Calculated properties

With r²SCAN, we obtain for La2Cu4AgAl3 (P-4m2) a ħω_p of 4.11 eV, a √⟨v_F²⟩ of 4.39 ×10⁵ m/s, a product of electrical resistivity ρ and carrier mean free path λ of 13.9 ×10⁻¹⁶ Ω m², a smallest principal plasma frequency of 3.33 eV, a ħω_p (max) of 4.45 eV and a ρλ product along the best axis of 11.9 ×10⁻¹⁶ Ω m².
With r2SCAN+rVV10, we obtain for AsP2 (C2/m) (remark: has imaginary modes) a phonon ω_min (imaginary modes negative) of -213 cm-1 and a highest lattice vibrational frequency of 510 cm-1.
With r2SCAN+rVV10, we obtain for C9H12N4S (P-1) a VB1–VB2 splitting of 0.00 eV.
Calculations on an Er_Ga center in alpha-quartz-type gallium arsenate (P3_121) with r2SCAN with HSE06 band edges (remark: 4f levels left out) yield an E(+/0) - E_VBM of 1.28 eV and an E_CBM - E(+/0) of 4.13 eV.
Calculations on V7Se12 (C2/m) with r2SCAN+rVV10 yield a d ln μ/d ln V of the magnetic moment μ of 1.39 and a bulk modulus (K) of 45.5 GPa.
With r2SCAN+rVV10, we obtain for C2H5Cu2N5O5S (P2_1/c) a ΔHf of -0.59 eV atom⁻¹.
With r2SCAN0, we obtain for rock-salt SrO (Fm-3m) (remark: of the electrons alone, at long wavelengths) a refractive index (RI) of 1.80 and an optical birefringence of 0.000. As measured, SrO (Fm-3m) has a refractive index of 1.87 (rock-salt, at 589 nm).
Calculations on SnB2O3F2 (P31m) with DD-RSH-CAM yield a computed band-gap energy of 7.08 eV. In experiments on it, the band gap is 5.1 eV (powder, UV-vis reflectance).
Calculations on Ca2Hf3S8 (C2/m) with r²SCAN yield a largest ωLO among the polar modes of 368 cm-1.
With r2SCAN+U, we obtain for BaCo(CO3)F2 (P6_3) a largest sphere-integrated spin magnetisation of 2.56 μB and an energy of the lowest competing magnetic order relative to the lowest altermagnetic order of -3.6 meV per magnetic atom.
With GGA-PBEsol, we obtain for TlTaF6 (R-3m) an average volume per atom of 17.7 Å³ per atom.
Calculations on RbAuF6 (R-3) with SevenNet-0+D3(BJ) (machine-learned potential) yield a bulk modulus B of 18 GPa.
With HSE, we obtain for BaCaPI (R3m) a computed band-gap energy of 2.24 eV.
Calculations on CaTiPt2Al (I-4m2) with r²SCAN yield a computed band-gap energy of 0.00 eV.
Calculations on ordered GeTe0.75Se0.25 (10-1) (P2/c) (Ge4Te3Se-terminated, with Ge4Te3Se beneath) with r2SCAN+rVV10 yield a Δz of surface Ge (positive away from the slab center) of -0.16 Å, a Δz of surface Te (positive away from the slab center) of 0.06 Å and a Δz of surface Se (positive away from the slab center) of -0.12 Å.
Calculations on holes in HgCdSe2 (Pmn21) with HSE06 + spin-orbit coupling yield a Seebeck coefficient at 300 K and a carrier concentration of 1e+18 cm⁻³ of 453 uV/K, a Seebeck coefficient at 300 K and a carrier concentration of 1e+19 cm⁻³ of 268 uV/K and a Seebeck coefficient at 300 K and a carrier concentration of 1e+21 cm⁻³ of 40 uV/K.
Calculations on NiCo2SnO6 (C2/m) with r2SCAN+U+rVV10 yield a calculated density of 5.66 g/cm^3 and an energy above the convex hull of competing phases of 208 meV atom⁻¹.
Calculations on Nb2SiC (P6_3/mmc) (+2% biaxial strain in the (0001) plane) with OFR2 yield an average volume per atom of 14.0 Å³ per atom.
Calculations on electrons in α-Bi2O2(SeO3) (Aem2) with r2SCAN + spin-orbit coupling yield a maximum power factor per unit relaxation time (PF/τ) at 300 K of 5.8 ×10¹⁰ W/(m K² s), a maximum power factor per unit relaxation time (PF/τ) at 600 K of 11 ×10¹⁰ W/(m K² s) and a maximum power factor per unit relaxation time (PF/τ) at 900 K of 15 ×10¹⁰ W/(m K² s).
Calculations on K2DyBiSe4 (P2/m) with r2SCAN+rVV10 shifted to the HSE06 gap yield a refractive index at 589 nm approximately along c* of 2.64, a refractive index at 589 nm in a direction 5° from the a axis of 2.98 and an index of refraction for b-polarized light (589 nm) of 3.00.
Calculations on Mg6CuZn (I4/mmm) with r²SCAN yield an absorptive part of the interband relative permittivity at 3 eV of 3.2 and an absorptive part of the interband relative permittivity at 5 eV of 1.2.
Calculations on Sm2Co3Ge5 (Ibam) with r²SCAN yield a ħω_p of 2.62 eV, a √⟨v_F²⟩ of 2.92 ×10⁵ m/s, a product of electrical resistivity ρ and carrier mean free path λ of 23.1 ×10⁻¹⁶ Ω m², a smallest principal plasma frequency of 2.49 eV, a ħω_p (max) of 2.74 eV and a ρλ product along the best axis of 22.4 ×10⁻¹⁶ Ω m².
Calculations on Pb4SSe2Te (P4/mmm) with TASK yield a computed band-gap energy of 0.97 eV.
With HSE, we obtain for Ca2Co3Au (R-3m) an average volume per atom of 18.5 Å³ per atom.
With r2SCAN+rVV10, we obtain for orthorhombic Ru2Si(001) on tetragonal SrTiN2(001) (remark: this method failed a lab check: work of separation) an interface separation energy of 2.04 J/m^2.
Calculations on N on O's site in monoclinic GaAlO3 (C2/m) (site 4i at 0.5 0 0.24) with HSE yield a ZPL position for hole capture by a center of charge -1 of 3.05 eV, a Franck–Condon shift for hole capture at charge -1 of 1.16 eV, an average phonon energy for hole capture in charge state -1 of 70 meV, a Huang–Rhys factor S (lower bound, hole capture, q = -1) of 16.5, a classical barrier for nonradiative hole capture in charge state -1 of 0.77 eV and an emission peak energy for radiative hole capture in charge state -1 of 1.89 eV.
With optB88-vdW, we obtain for CuZn2GaTe4 (I-42m) (-1.6% biaxial strain in the (100) plane) an E_strain of 3.092 meV atom⁻¹ and an average in-plane normal stress (+ tensile, − compressive) of -1.077 GPa.
Calculations on BeMg3S4 (I-42m) with SOGGA11 yield an average volume per atom of 20.7 Å³ per atom.
With r²SCAN, we obtain for Y2Pt3P (Fmmm) an average net Bader charge per Y atom of 1.89 e, an average net Bader charge per Pt atom of -1.10 e and an average net Bader charge per P atom of -0.49 e.
Calculations on Ta2W2O11 (R-3m) with GW (G₀W₀@r2SCAN) yield a computed smallest valence-to-conduction band separation at the same k-point of 4.85 eV, a spectral weight of the quasiparticle peak at the VBM of 0.75, a quasiparticle renormalization factor Z at the CBM of 0.81, a computed band gap with SOC of 4.67 eV and a computed spin-orbit-corrected direct band-gap energy of 4.69 eV.
Calculations on a Cl_O center in Ca2PdO4 (Pbam) (site 4g at 0.21 0.05 0, in equilibrium with the phases into which the crystal would decompose) with r2SCAN with HSE06 band edges yield a formation energy in the +1 charge state with the Fermi level at the valence band maximum of 0.64 eV, a formation energy in the 0 charge state with the Fermi level at the valence band maximum of 2.12 eV and a formation energy in the -1 charge state with the Fermi level at the valence band maximum of 4.54 eV.
With r²SCAN, we obtain for ZrZnIn (P6_3/mmc) an unscreened Drude ħω_p of 3.52 eV, a minimum Drude plasma frequency over polarization directions of 2.27 eV, a lowest plasmon energy of 14.27 eV, a solar absorptivity of the opaque material of 49 %, a light transmittance τv of a 10 nm layer of 28 % and a hyperbolic window width of 0.00 eV.